{"formula": "Ruddlesden-Popper K3Zn2F7", "case": "(101)-oriented surface, top layer a half layer of F, then ZnF, F and K", "xc": "r2SCAN", "E_surf [J/m^2]": 0.53}
{"formula": "CuMg2Ta2O8", "sg": "C2/c", "xc": "r2SCAN+U", "main component Vzz of the EFG tensor at Cu [×10²¹ V/m²]": 22.3, "electric field gradient asymmetry η at the copper nucleus": 0.00, "absolute value of eQV_zz/h at the copper nucleus [MHz]": 119, "highest Cu NQR frequency [MHz]": 59.4, "main component Vzz of the EFG tensor at Mg [×10²¹ V/m²]": 1.53, "electric field gradient asymmetry η at the magnesium nucleus": 0.54}
{"formula": "Cu2CdGeSe3Te", "sg": "Cm", "xc": "HSE06", "calculated smallest valence-to-conduction band gap at the same k-point [eV]": 0.813, "directional harmonic mean hole mass ⟨1/mh*⟩⁻¹ [mₑ]": 0.236}
{"formula": "Ba4Ir", "sg": "#141", "xc": "r2SCAN", "density [g cm⁻³]": 5.13}
{"formula": "HfIr7", "sg": "#225", "xc": "OFR2", "formation energy from the elements [eV atom⁻¹]": -0.40}
{"formula": "Sc2GeTe4", "sg": "#166", "xc": "MN12-SX", "calculated energy gap [eV]": 0.00}
{"formula": "Ta3W2Ti", "sg": "#156", "xc": "PBEsol", "bulk resistivity at room temperature [uOhm cm]": 21.4}
{"formula": "KSbS2", "sg": "C2/c", "case": "+1.5% uniaxial strain along [010]", "measured": "KSbS2 (C2/c): a = 8.75, b = 8.98, c = 6.84 Å (on the paper's own axes); unstrained KSbS2 (C2/c): density 3.19 g/cm³ (direct density measurement)", "xc": "r2SCAN", "lattice parameter along the a axis [Å]": 8.800, "lattice parameter b [Å]": 9.339, "unit-cell edge length c [Å]": 6.895, "density [g cm⁻³]": 3.104, "average nearest-neighbor distance [Å]": 2.636, "shortest center-to-vertex distance in the S coordination polyhedron [Å]": 2.437}
{"formula": "Sr3SeO6", "sg": "#9", "xc": "r2SCAN", "splitting of the top two valence bands [eV]": 0.00}
{"formula": "zirconium dodecaboride/c-BN(001) contact", "xc": "r2SCAN with HSE06 band edges", "remark": "this method failed its lab check", "Schottky barrier to the conduction band [eV]": 2.71, "Schottky barrier to the valence band [eV]": 3.08}
{"formula": "Ni2PtZn2", "sg": "#12", "xc": "r2SCAN", "density of states at the Fermi level with spin-orbit coupling [per eV per atom]": 0.68, "E_coh (SOC) [eV atom⁻¹]": 3.70}
{"formula": "Zr4NiN2", "sg": "#63", "xc": "r2SCAN", "density of states at the Fermi level [per eV per atom]": 0.59}